* monoclinic InHf3N5 (Cm): r2SCAN magnetic moment 0.0 μB per atom
* orthorhombic V3PtC (Imma): r2SCAN bare Drude plasma energy 2.27 eV, lowest plasmon frequency 11.07 eV, solar absorptance α_s (opaque) 42 %, visible light transmittance of a 10 nm film 20 %, average interband dielectric loss factor ε″ over the 800–2500 nm band 46
* orthorhombic Ba3In2Ge2 (Immm): r2SCAN elastic constant C11 80.1 GPa, elastic constant C12 14.7 GPa, elastic constant C13 17.9 GPa, elastic constant C22 56.8 GPa, elastic constant C23 21.2 GPa, elastic constant C33 66.9 GPa
* Ca2AgGa7 (P-4m2): r2SCAN Ca 3d partial density of states at the Fermi level per eV per Ca atom 0.22, Ag 4d partial density of states at the Fermi level per eV per Ag atom 0.066, Ga 4s partial density of states at the Fermi level per eV per Ga atom 0.033, Ga 4p partial density of states at the Fermi level per eV per Ga atom 0.21
* monoclinic La2Au7Al3 (P2/m): r2SCAN calculated energy band gap 0.0 eV
* monoclinic In2Nb3F9 (C2/m): r2SCAN density of states effective mass for electrons 8.2 mₑ, effective density of states at the conduction band edge at 300 K 5.9e+20 cm^-3, energy difference between the first and second conduction bands 0.01 eV, m_dh* 19 mₑ, effective density of states in the valence band at 300 K 2e+21 cm^-3, valence-band separation E_v1 − E_v2 1.00 eV
* rhombohedral CdGa4P4Se (R3m): HISS+SOC calculated energy band gap 2.4 eV
* orthorhombic TiRu3O8 (Immm): r2SCAN titanium phonon band centre 231 cm^-1, ruthenium phonon band centre 249 cm^-1, oxygen phonon band centre 466 cm^-1
* trigonal Ba3P6O6N8 (P-3), Mn atom occupying a Ba lattice site (Mn_Ba), Wyckoff position 2d (1/3, 2/3, 0.11): r2SCAN with HSE06 band edges (remark: further charges may be stable) ZPL energy for hole capture by the -1 charge state 4.31 eV, relaxation energy for hole capture in charge state -1 0.90 eV, luminescence band maximum for radiative capture of a hole by the defect with charge -1 3.41 eV, emission FWHM at 300 K for hole capture in charge state -1 0.61 eV
* orthorhombic KHg2Cl5 (Cmcm): r2SCAN+rVV10 calculated smallest direct gap including spin–orbit coupling (SOC) 2.06 eV
* L12 Pt3Ag (Pm-3m), -1% uniaxial strain along [110]: optB86b-vdW calculated energy band gap 0.0 eV
* trigonal Cd2Ga2S5 (P-3m1): optB88-vdW cell volume per atom 22 Å3/atom
* CeCrS3 (Pnma), at 600 K: r2SCAN 3rd-order/2nd-order force ratio in percent for thermal displacements with classical statistics 22, 100 × τ_4ph⁻¹/τ_total⁻¹ for heat-carrying modes 9, Wigner coherence term as a percentage of total κ_L 10
* monoclinic Ni3CuGe3Si (Pm): PBEsol cell volume per atom 13 Å3/atom
* YZrFe4 (F-43m): r2SCAN Im ε_inter at ħω = 3 eV 16, Im ε_inter at ħω = 5 eV 7.3
* AlGe2AsO8 (C2/c): r2SCAN+rVV10 vertical energy gap from the conduction band edge to the next band up 2.23 eV, smallest energy separation to the next band among states near the valence band maximum 0.09 eV, smallest principal effective mass of holes 0.85 mₑ, largest principal effective mass of holes 14.43 mₑ, depth of the highest opposite-spin valence state below the valence band maximum 0.00 eV, energy separation between the highest and second-highest valence bands at the VBM k-point 0.22 eV
* F-43m InSb(110) on Pna21 CdP2(010): r2SCAN+rVV10 W_sep 0.444 J m⁻², shortest nearest-neighbor distance across the interface 2.64 Å, interfacial dipole energy 0.153 eV
* tetragonal Ba4PdAu (P4/mmm): r2SCAN heat of formation -0.5 eV per atom
* tetragonal Ra2InO3Br (P4/nmm): r2SCAN calculated energy band gap 2.2 eV
* orthorhombic GaNb4Te6Se2 (Imm2): HSE06 calculated lowest direct bandgap 0.69 eV
* rhombohedral Ti5Au2C3 (R-3m): r2SCAN calculated E_gap with SO coupling 0.00 eV
* SnSF2 (P4/nmm): r2SCAN cell volume per atom 21 Å3/atom
* monoclinic K2Li2HfTe4 (C2/m): AM05 (remark: doubtful) harmonic average of the effective mass of holes over crystal directions 0.343 mₑ
* Mg2MnN2 (C2/m): HSE06 calculated lowest direct bandgap 1.21 eV
* cubic VCo2Ga (Pm-3m): PET-OMat-S (machine-learned potential) heat of formation -0.3 eV per atom; vs experiment: VCo2Ga (Fm-3m): formation enthalpy -113 kJ/mol (at 298 K, by direct synthesis calorimetry)
* trigonal Sr3MnGe4As2 (P-3m1): r2SCAN cell volume per atom 25 Å3/atom
* TaFeCoGa (F-43m): r2SCAN average Bader volume of Ta 13.7 Å^3, average Bader volume of Fe 12.7 Å^3, average Bader volume of Co 12.8 Å^3, average Bader volume of Ga 12.8 Å^3
* Al5O6(BO3) (Cmc21), (010) surface: r2SCAN (remark: a learned potential puts a cut that couldn't be used 0.18 J/m² lower) surface electron affinity χ from a semilocal functional 3.12 eV, VBM depth below vacuum (semi-local functional) 8.75 eV
* ScIr3Si7 (R-3c), holes: r2SCAN + SOC (remark: The undoped crystal's own electrons and holes change the coefficient by 10 μV/K or more up to 10²⁰ per cm³ at 300 K, up to 10²⁰ at 600 K and up to 10²⁰ at 900 K, and the second set's often at heavier doping and lower temperature too. Those values, of which some even have their sign reversed, hang on the overlap, and on giving electrons and holes the same relaxation time. HSE06 gives these bands no gap) absolute Seebeck coefficient S(T = 600 K) at doping level N = 1e+18 cm⁻³ -40 μV K⁻¹, absolute Seebeck coefficient S(T = 600 K) at doping level N = 1e+19 cm⁻³ -37 μV K⁻¹, absolute Seebeck coefficient S(T = 600 K) at doping level N = 1e+20 cm⁻³ -5 μV K⁻¹, absolute Seebeck coefficient S(T = 600 K) at doping level N = 1e+21 cm⁻³ 38 μV K⁻¹
* chalcopyrite CuBSe2 (I-42d), -1.5% uniaxial strain along [110]: r2SCAN calculated energy band gap 1.8 eV
* tetragonal La2Ni3Zn5 (P-4m2): r2SCAN number of electrons in occupied 3d states per Zn atom 10, zinc 3d band centre (filled states only, Fermi level at zero) -7.40 eV
* orthorhombic Bi2SeS2 (Immm), mobile electrons: HSE06 + SOC maximum power factor divided by relaxation time at 300 K with a Seebeck coefficient magnitude of at least 100 μV/K 7.4 ×10¹⁰ W/(m K² s)